Simulation summary

formula  symmetry  case  measured  functional  result
Te₂V₅  I4/mmm, No. 139  in the Ta₅Te₂ lattice  -  PBEsol+DMFT  electronic specific heat coefficient 33.607 mJ/(mol K²)
NiBr3  R-3c  -  -  PBEsol+DMFT  electronic specific heat coefficient 9.776 mJ/(mol K²)
B₂Ru₃Y  P6/mmm, No. 191  -  Sommerfeld coefficient 14.88 mJ/(mol K²) (at a low temperature, from the heat capacity, on a polycrystal)  PBEsol+DMFT  electronic specific heat coefficient 9.084 mJ/(mol K²)
C14 Co₂Nb  -  -  Co2Nb (MgCu2 type, Fd-3m): band gap 0 eV (a metal, no gap), Sommerfeld coefficient 18.9 mJ/(mol K²)  PBEsol+DMFT at 600 K with a fixed double counting, paramagnetic  E_g (DMFT, paramagnetic) 0.0 eV; DMFT mass enhancement 1/Z 1.46; linear specific-heat coefficient γ (DMFT, per f.u.) 18.6 mJ/(mol K²); maximum instantaneous local moment along a single axis (DMFT) 1.76 Bohr magnetons; max. long-lived local moment m_z (DMFT, PM phase) 0.38 Bohr magnetons
RhRuSe₄  P2₁/c, No. 14  -  -  r²SCAN  hull distance 38 meV per atom; cohesive energy per atom 4.12 eV/atom; total DOS at the Fermi energy 0.55 per eV per atom; band-structure Sommerfeld coefficient γ_band 7.80 mJ/(mol K²); ρ 7.97 g/cm3
B₂Ru₅SbZr₂  P4/mbm, No. 127  -  -  r²SCAN  hull distance 0.0 meV per atom; cohesive energy per atom 6.44 eV/atom; total DOS at the Fermi energy 0.31 per eV per atom; band-structure Sommerfeld coefficient γ_band 7.3 mJ/(mol K²); ρ 9.93 g/cm3; heat of formation with spin-orbit effects included -0.661 eV/atom
AgBHg₂S₄  Pmn2₁, No. 31  -  -  r²SCAN  constant-volume heat capacity at 50 K 69.6 J/(mol K); constant-volume heat capacity at 100 K 108.8 J/(mol K); constant-volume heat capacity at 200 K 154.4 J/(mol K); constant-volume heat capacity at 298 K 174.4 J/(mol K); constant-volume heat capacity at 600 K 192.0 J/(mol K); constant-volume heat capacity at 1000 K 196.8 J/(mol K)
Bi₁₁Sb  Cm, No. 8  -  -  r2SCAN+rVV10  hull distance 4 meV per atom; cohesive energy per atom 2.57 eV/atom; total DOS at the Fermi energy 0.06 per eV per atom; band-structure Sommerfeld coefficient γ_band 1.6 mJ/(mol K²); ρ 9.54 g/cm3; heat of formation with spin-orbit effects included 0.006 eV/atom
Sm2ReO5  P4/n  -  -  r²SCAN  constant-volume heat capacity at 50 K 30.4 J/(mol K); constant-volume heat capacity at 100 K 72.8 J/(mol K); constant-volume heat capacity at 200 K 129.6 J/(mol K); constant-volume heat capacity at 298 K 158.4 J/(mol K); constant-volume heat capacity at 600 K 187.2 J/(mol K); constant-volume heat capacity at 1000 K 195.2 J/(mol K)
Al₆NiZn₂  P6̄2m, No. 189  -  -  PBEsol+DMFT  electronic specific heat coefficient 6.300 mJ/(mol K²)
MnSiTa₄  P4/mcc, No. 124  -  -  PBEsol+DMFT  electronic specific heat coefficient 19.326 mJ/(mol K²)
SSe₃Zn₄  P4̄m2, No. 115  -  -  PET-OMAD-S (machine-learned potential)  minimum optical phonon frequency ω_min at the Γ point (imaginary modes negative) 60.03 cm^-1; mean linear thermal expansivity at 300 K 7.255 ×10⁻⁶ K⁻¹; Grüneisen constant γ at 300 K 0.786; heat capacity at 300 K under constant pressure 188.16 J/(mol K); S(298.15 K) 276.56 J/(mol K)